Computed values

| formula | space group | theory | remark | energy of formation [eV per atom] | observed |
|---|---|---|---|---|---|
| Rb2ThI5Br | #107 | r2SCAN+rVV10 | - | -1.63 | - |
| fluorite CdF2 | Fm-3m | revTPSS | - | -2.14 | formation enthalpy -700.4 kJ/mol (C1 (fluorite), 298.15 K) |
| Tl2CuCdF6 | #139 | DFT (r2SCAN) | - | -2.08 | - |
| Ba2Pd(PO4)2 | #12 | DFT (r2SCAN) | - | -2.64 | - |
| AcThPt2 | #166 | DFT (r2SCAN) | - | -1.29 | - |
| Fr3As | P63/mmc | DFT (PBEsol) | - | -0.20 | - |
| CaZr20Nb6N27 | #225 | DFT (r2SCAN) | - | -1.75 | - |
| MgCu2SiS2TeSe | #8 | DFT (r2SCAN) | - | -0.64 | - |
| CsVCl6 | #216 | optPBE-vdW | - | -1.50 | - |
| ZrVMo | Imma | DFT (r2SCAN) | - | -0.10 | - |
| PdGa | P213 | OFR2 | - | -0.65 | formation enthalpy -143 kJ/mol (by high-temperature direct synthesis calorimetry) |
| Sr3Tl | P4/mmm | TM | - | -0.21 | - |
| C20H26O16Zn2 | #2 | r2SCAN+rVV10 | - | -0.65 | - |
| CsKRb2Li4Te4 | #107 | optPBE-vdW | - | -1.14 | - |
| Ca3Zn4 | #71 | DFT (r2SCAN) | - | -0.26 | - |
| SrBePF | #129 | DFT (r2SCAN) | - | -2.13 | - |
| Cs2NaCrCl6 | Fm-3m | r2SCAN+U+rVV10 | - | -1.99 | - |
| TiIrAl | #189 | DFT (r2SCAN) | - | -0.95 | - |
| NaTeBr4 | #66 | r2SCAN+rVV10 | - | -0.81 | - |
| Ba2Ir3As4 | Fmmm | DFT (r2SCAN) | - | -0.73 | - |
| KPdO6Br | #149 | DFT (PBEsol) | - | -0.39 | - |
| MgSrNF | #160 | DFT (r2SCAN) | - | -1.88 | - |
| InGaS3 | #36 | PBEsol+D3(BJ) | - | -0.75 | - |
| C6H9ClN4O5 | #2 | r2SCAN+rVV10 | - | -0.19 | - |
| bixbyite-type dithulium trisulfide | - | B3LYP | - | -2.41 | - |
| TiNiAs | #194 | MS-PBEl | doubtful: it relaxed to a cell whose proportions differ from the given one's by over 8% | -0.68 | - |
| La4Pt2CuAg5 | #42 | PET-OMat-S (machine-learned potential) | - | -0.50 | - |
| RuCoAl2 | #123 | WC | - | -0.63 | - |
| YAlTeO6 | #163 | DFT (r2SCAN) | - | -2.62 | - |
| NaNbON | #57 | DFT (r2SCAN) | - | -1.71 | - |
| WNi2Pt | #62 | DFT (r2SCAN) | - | -0.20 | - |
| Tl6MgI2Br6 | Fm-3m | r2SCAN+rVV10 | - | -0.97 | - |